First-principles data

The Li-C pair (Li_Ga–C_Ga) in wurtzite gallium mononitride (P6₃mc) was studied in HSE06 hybrid DFT, where its defect magnetic moment μ in the q = +1 state equals 2 μ_B, its defect magnetic moment μ in the q = 0 state equals 1 μ_B and its defect magnetic moment μ in the q = -1 state equals 0 μ_B.
zinc-blende CuCl (F-43m) was studied in optB88-vdW (remark: without LO-TO splitting), where its highest-frequency Γ mode without LO–TO splitting equals 144 cm-1. As measured, it has a highest zone-centre phonon of 173 cm⁻¹ (single crystal, 80 K, Raman).